| Formula | Space group | Theory | Volume [Å³ per atom] | experimental value |
|---|---|---|---|---|
| Na3AlP3O9N | P213 | r2SCAN | 11.8 | volume = 11.73 Å³/atom (293 K, diffraction) |